When tetragonal Cr2CeSi2C (space group No. 123) is calculated with GGA-PBE, the calculated band gap is 0.00 eV.
When WS2, doped with 10^20.35 cm⁻³ Nb, grown at 1100 °C with anion share 0.85 is calculated with r2SCAN, the log10 of the holes per cm³ is 20.35 and the supersaturation is -0.382 eV.
When tetragonal Ni4LaSrP4 (space group No. 123) (spin-paired calculation) is calculated with r²SCAN, the density is 5.92 g/cm³, the cohesive energy is 4.75 eV/atom and the states at Fermi level is 0.62 per eV per atom.
We ran PBE0 on shortite Na2Ca2C3O9 and found that its volume is 12.2 Å³/atom. In the lab, it shows a volume of 12.26 Å³/atom (293 K, diffraction).
We ran PET-MAD, harmonic (on a structure that the potential relaxed and DFT didn't) on CsSrBi (space group P4/nmm) (element: Cs) and found that its lowest optical phonon at Γ (negative if imaginary) by a learned potential is 36 cm⁻¹, its highest phonon at Γ without the LO shift by a learned potential is 128 cm⁻¹, its lowest phonon among the waves that double the cell (negative if imaginary) by a learned potential is 15 cm⁻¹, its most imaginary phonon (negative, or 0 if there is none) by a learned potential is 0 cm⁻¹, its top of the phonon spectrum by a learned potential is 148 cm⁻¹ and its mean phonon frequency by a learned potential is 69 cm⁻¹.
We ran r2SCANh on Ca2MgMoO6 (space group P21/c) and found that its calculated band gap is 3.78 eV.
We ran GGA-PBEsol on zinc-blende gallium monophosphide and found that its mean lattice thermal conductivity at 300 K is 100.9 W/(m K) and its mean lattice thermal conductivity at 300 K with a single isotope of each element is 112.9 W/(m K). As measured, it has a thermal conductivity of 110 W/(m K) (300 K).
When trigonal Cd3S2Se (space group No. 156) ((0001)-plane biaxial strain: -2%) is calculated with PET-MAD-S 1.6+D3(BJ) (machine-learned potential), the lowest optical phonon at the zone centre (negative if imaginary) is 28.50 cm⁻¹.